Calculated properties

tetragonal TiCo4Ni4 (I4/mmm, #139) by PBEsol+DMFT → Sommerfeld parameter γ 113.49 mJ/(mol K²)
monoclinic Ba2CoSi2O7 by r2SCAN+U → vibrational entropy S_vib at T = 50 K 24 J/(mol K), vibrational entropy S_vib at T = 100 K 77 J/(mol K), vibrational entropy S_vib at T = 200 K 175 J/(mol K), vibrational entropy S_vib at T = 298 K 253 J/(mol K), vibrational entropy S_vib at T = 600 K 425 J/(mol K), vibrational entropy S_vib at T = 1000 K 566 J/(mol K)
tetragonal Au5GaSb (P4/mmm, #123) by r2SCAN → convex hull distance ΔE_hull 109 meV per atom, cohesive energy per atom 3.18 eV per atom, D(E_F) 0.31 per eV per atom, Sommerfeld parameter γ from the bare DOS at E_F 5.11 mJ/(mol K²), crystal density 14.26 g/cc, formation energy E_f calculated with spin–orbit coupling (SOC) 0.027 eV per atom
orthorhombic CaInGaSn (Pmmm, #47) by r2SCAN → convex hull distance ΔE_hull 109 meV per atom, cohesive energy per atom 3.00 eV per atom, D(E_F) 0.40 per eV per atom, Sommerfeld parameter γ from the bare DOS at E_F 3.72 mJ/(mol K²), crystal density 5.88 g/cc, formation energy E_f calculated with spin–orbit coupling (SOC) -0.351 eV per atom
Os (P63/mmc) by PET-OMAD-S (machine-learned potential) → average linear thermal expansion coefficient at 300 K 4.017 ×10⁻⁶ K⁻¹, average Grüneisen parameter at 300 K 1.642, C_P(T = 300 K) 23.68 J/(mol K), S(298.15 K) 31.18 J/(mol K); vs expt.: linear thermal expansion coefficient = 4.7 10⁻⁶/K (hcp, average over directions), Grüneisen parameter = 2.1 (295 K, Grüneisen's first rule), heat capacity = 24.7 J/(mol K) (298.15 K, evaluated compilation), standard entropy = 32.64 J/(mol K) (298 K)
LaY3 (R-3m) by r2SCAN → convex hull distance ΔE_hull 23 meV per atom, cohesive energy per atom 4.05 eV per atom, D(E_F) 1.04 per eV per atom, Sommerfeld parameter γ from the bare DOS at E_F 9.80 mJ/(mol K²), crystal density 4.81 g/cc
orthorhombic Sr2AgAu (Pmc21, #26) by r2SCAN → convex hull distance ΔE_hull 0.0 meV per atom, cohesive energy per atom 3.03 eV per atom, D(E_F) 0.50 per eV per atom, Sommerfeld parameter γ from the bare DOS at E_F 4.72 mJ/(mol K²), crystal density 6.57 g/cc, formation energy E_f calculated with spin–orbit coupling (SOC) -0.561 eV per atom
orthorhombic Ag3Au5 (Cmmm, #65) by r2SCAN → convex hull distance ΔE_hull 1 meV per atom, cohesive energy per atom 3.28 eV per atom, D(E_F) 0.25 per eV per atom, Sommerfeld parameter γ from the bare DOS at E_F 4.72 mJ/(mol K²), crystal density 15.61 g/cc, formation energy E_f calculated with spin–orbit coupling (SOC) -0.066 eV per atom
monoclinic Ba3Ga2Si4 (C2/m, #12) by r2SCAN → convex hull distance ΔE_hull 10 meV per atom, cohesive energy per atom 3.90 eV per atom, D(E_F) 0.38 per eV per atom, Sommerfeld parameter γ from the bare DOS at E_F 8.10 mJ/(mol K²), crystal density 4.69 g/cc
Ba2CuGa4Ge3 (P-4m2) by r2SCAN → convex hull distance ΔE_hull 95 meV per atom, cohesive energy per atom 3.47 eV per atom, D(E_F) 0.35 per eV per atom, Sommerfeld parameter γ from the bare DOS at E_F 8.2 mJ/(mol K²), crystal density 6.26 g/cc
smithsonite (ZnCO3) (R-3c) by PBEsol → frequency of the lowest Γ-point optical mode (negative values denote imaginary frequencies) 150.5 cm-1, average linear thermal expansion coefficient at 300 K 10.90 ×10⁻⁶ K⁻¹, average Grüneisen parameter at 300 K 1.460, C_P(T = 300 K) 80.05 J/(mol K), S(298.15 K) 80.85 J/(mol K); vs expt.: linear thermal expansion coefficient = 9.07 10⁻⁶/K (calcite type, in the basal plane, 298 K), heat capacity = 79.71 J/(mol K) (smithsonite, 298 K), standard entropy = 82.4 J/(mol K) (298.15 K)
Al2CoRh3Ni2 (Fmmm) by PBEsol+DMFT → Sommerfeld parameter γ 47.472 mJ/(mol K²)
hexagonal Ti2InN (P63/mmc, #194) by PBEsol+DMFT → Sommerfeld parameter γ 6.748 mJ/(mol K²)
monoclinic YS2 (P21/c, #14) by r2SCAN → C_v(50 K) 14.7 J/(mol K), C_v(100 K) 39.3 J/(mol K), C_v(200 K) 61.5 J/(mol K), C_v(298 K) 68.1 J/(mol K), C_v(600 K) 73.2 J/(mol K), C_v(1000 K) 74.1 J/(mol K)
tetragonal La2Ir3PtP4 (P-4m2, #115) by r2SCAN → convex hull distance ΔE_hull 67 meV per atom, cohesive energy per atom 5.97 eV per atom, D(E_F) 0.39 per eV per atom, Sommerfeld parameter γ from the bare DOS at E_F 9.3 mJ/(mol K²), crystal density 11.27 g/cc, formation energy E_f calculated with spin–orbit coupling (SOC) -1.112 eV per atom
La4Mg5Co2 (P2/m) by r2SCAN → convex hull distance ΔE_hull 140 meV per atom, cohesive energy per atom 3.05 eV per atom, D(E_F) 0.76 per eV per atom, Sommerfeld parameter γ from the bare DOS at E_F 19.7 mJ/(mol K²), crystal density 4.45 g/cc